DFT results

We ran r²SCAN on Co6PdPt (P4/mmm, no. 123) and found that its calculated band gap is 0.0 eV.
We ran HSE06 on Ta5TiC3 (P3m1, no. 156) and found that its calculated band gap is 0.0 eV.
When Rb5YbO4 (Pmmn, no. 59) is calculated with HSE06, the calculated band gap is 3.0 eV.
When the (100) surface of SrCuO2 (Cmcm) (3.6 Å film) is calculated with PBEsol, the calculated band gap is 0.0 eV. In the lab, SrCuO2 (Cmcm) shows an optical gap of 1.42 eV (roughly, for light polarised along the Cu–O chains, at 300 K, by optical absorption and photoreflectance, on a single crystal).
We ran r²SCAN on Pt4S2Se3Te3 (Cm, no. 8) and found that its calculated band gap is 0.0 eV.
We ran HSE06 on Ag2CdSnTeS2Se (Cm, no. 8) (-1.2% [010] uniaxial strain) and found that its calculated band gap is 0.8 eV.
We ran HSE06 on K2PbZnO4 (P2/c, no. 13) and found that its calculated band gap is 2.6 eV.
When Sc3InN4 (Pmmm, no. 47) (+1.2% equibiaxial strain in (010)) is calculated with optB88-vdW, the calculated band gap is 0.7 eV.